{"formula": "Gd6WO12", "sg": "R-3, no. 148", "xc": "DFT (r2SCAN)", "E_form [eV/atom]": -3.5, "lab value": "Gd6WO12 (phase not stated): formation enthalpy = -6410.3 kJ/mol (298 K)"}
{"formula": "MgCd3O4", "sg": "P-43m, no. 215", "case": "Li incorporated on the Mg sublattice (Li_Mg), at the defect's most favorable μ limit", "xc": "r2SCAN with HSE06 band edges", "remark": "further charges may be stable", "E_f(q = 0, EF = E_VBM) [eV]": 1.84, "E_f(q = -1, EF = E_VBM) [eV]": 2.43}
{"formula": "Sc5As2Te2", "sg": "Cmce, no. 64", "xc": "DFT (r2SCAN)", "shortest Sc–As distance [Å]": 2.72, "shortest Sc–Te distance [Å]": 2.89}
{"formula": "hexagonal NbN(10-10) covered by fcc Au(100)", "xc": "r2SCAN+rVV10", "work of separation (WoS) [J m-2]": 1.77, "minimum interfacial distance [Å]": 2.22, "work function of Au minus that of NbN [eV]": -0.503}
{"formula": "Cu3Cr2O8", "sg": "P-1, no. 2", "xc": "r2SCAN+U", "magnetization [T]": 0.076, "spin polarization ratio at the Fermi level [%]": -100}
{"formula": "ZnS", "sg": "R3m, no. 160", "case": "under biaxial strain of +3% in the (0001) plane", "xc": "hybrid DFT (HSE06)", "volume per atom [A^3/atom]": 21, "lab value": "unstrained ZnS (P63mc): volume = 19.81 Å³/atom (diffraction)"}
{"formula": "KNiRhF5", "sg": "Imma, no. 74", "xc": "r2SCAN+U", "E_form [eV/atom]": -2.2}
{"formula": "Ta9ZnPd26", "sg": "I4/mmm", "xc": "DFT (r2SCAN)", "lattice parameter a [Å]": 11.70, "c-axis length [Å]": 7.979}
{"formula": "Ca2MgSnCl8", "sg": "P2/m, no. 10", "xc": "r2SCAN+rVV10", "n(Sn 5s) per atom summed over filled states": 2.0, "centre of gravity of the occupied Sn 5s states with respect to the top of the valence band [eV]": -4.49, "n(Sn 5p) per atom summed over filled states": 1.3, "n(Cl 3p) per atom summed over filled states": 5.7, "centre of gravity of the occupied Cl 3p states with respect to the top of the valence band [eV]": -2.71}
{"formula": "Mn2Fe21B6", "sg": "Fm-3m, no. 225", "case": "(100) surface, a half layer of Mn termination above B", "xc": "DFT (r2SCAN)", "surface formation energy [J m-2]": 2.6}
{"formula": "Cr3Ni", "sg": "Pm-3n, no. 223", "case": "under biaxial strain of -0.5% in the (001) plane", "xc": "DFT (PBEsol)", "N(E) within ~0.2 eV of EF [states/eV per atom]": 1.429, "elastic strain energy [meV atom⁻¹]": 1.021, "average in-plane stress (tensile positive) [GPa]": -2.897}
{"formula": "Cu3MgV4O14", "sg": "P1, no. 1", "xc": "r2SCAN+U", "opposite-spin valence band edge below the VBM [eV]": 0.09, "E_CBM(opposite spin) − E_CBM [eV]": 0.07}
{"formula": "amorphous Al2O3–SiO2–Bi2O3 (56.8 mol% Al2O3, 30.5 mol% SiO2, 12.7 mol% Bi2O3)", "xc": "r2SCAN+rVV10", "remark": "a learned potential made the glass", "κ_min (Cahill-Pohl, 300 K) [W/(m·K)]": 1.1, "high-temperature k_min from the Cahill model [W/(m·K)]": 1.3, "longitudinal wave velocity [km/s]": 5.86, "shear wave speed [km/s]": 3.25}
{"formula": "Pb2HfTiO6", "sg": "I4mm, no. 107", "case": "(110) surface", "xc": "DFT (r2SCAN)", "surface electron affinity at the semilocal level [eV]": 2.48, "surface ionisation energy I at the semilocal level [eV]": 5.13}
{"formula": "CdBe2Se3", "sg": "Fdd2, no. 43", "case": "Be vacancy (V_Be), 8a site at x = 0, y = 0, z = 0.5, growth conditions giving the lowest defect formation energy", "xc": "r2SCAN with HSE06 band edges", "remark": "further charges may be stable", "ΔHf (EF = E_VBM + Eg/2) [eV]": -0.04}
{"formula": "Al7PSb6", "sg": "I-4m2, no. 119", "xc": "DFT (PBEsol)", "volume per atom [A^3/atom]": 28}